Simulation summary

Calculations on LiCoSi (space group P4/nmm) with DFT-r2SCAN yield a volume of 14.0 Å³/atom.

Calculations on Zn$_{2}$NiO$_{4}$ (space group Imma) with DFT-PBE yield a volume of 10.5 Å³/atom.

With r²SCAN+rVV10, we obtain for Mn3Se2S (space group Cmcm) a volume of 18.6 Å³/atom.

With DFT-PBE, we obtain for defect chalcopyrite zinc aluminum selenide a volume of 24.9 Å³/atom. In the lab, ZnAl2Se4 (I-4) shows a volume of 23.58 Å³/atom (diffraction).